DFT results

Q: What does r2SCAN+rVV10 give for KMgHgCl5 in C2/c?
A: The mean Bader basin volume (K) is 21.8 Å³, the mean Bader basin volume (Mg) is 5.6 Å³, the mean Bader basin volume (Hg) is 24.6 Å³ and the mean Bader basin volume (Cl) is 32.0 Å³.

Q: What does GW (G0W0@PBEsol) give for In₂O₃ in C2/m?
A: The calculated band gap is 1.53 eV.
As measured, In2O3 (Ia-3) has a band gap of 2.93 eV (single crystal, photoelectron spectroscopy).

Q: What does hybrid DFT (HSE06) give for Cs₂Sn₂O₃ in R3̄m?
A: The calculated band gap is 1.71 eV.

Q: What does HSE06 + spin-orbit coupling give for p-type carriers in MgSnTeO₆ in P321 (remark: The holes are so heavy that they may hop rather than move in bands, which the calculation assumes)?
A: The Seebeck coefficient at 300 K (doping 1e+18 per cm³) is 815 μV/K, the Seebeck coefficient at 300 K (doping 1e+19 per cm³) is 617 μV/K, the Seebeck coefficient at 300 K (doping 1e+20 per cm³) is 418 μV/K and the Seebeck coefficient at 300 K (doping 1e+21 per cm³) is 218 μV/K.

Task: estimate the DFT (r2SCAN) result for AgAlSe₂ in R3̄m.
Answer: gap slope with pressure 1.8 meV/GPa, calculated gap slope with log volume -0.10 eV and hydrostatic bulk modulus 57.7 GPa

Q: What does DFT (r2SCAN) give for Rb₃LiOsO₄ in C2/c?
A: The electrons per atom (filled shells, Rb 4p) is 5.9, the band centre from the valence band top (filled shells, Rb 4p) is -11.56 eV, the electrons per atom (filled shells, Os 5d) is 5.7, the band centre from the valence band top (filled shells, Os 5d) is -3.65 eV, the electrons per atom (filled shells, O 2p) is 5.1 and the band centre from the valence band top (filled shells, O 2p) is -3.52 eV.

Task: estimate the DFT (PBEsol) result for Mg2GeSn3O6 in Cm.
Answer: hole mass (harmonic mean over directions) 1.566 m_e

Task: estimate the DFT (r2SCAN) result for Mn₃Si in Pmm2.
Answer: mean Bader basin volume (Mn) 12.1 Å³ and mean Bader basin volume (Si) 15.4 Å³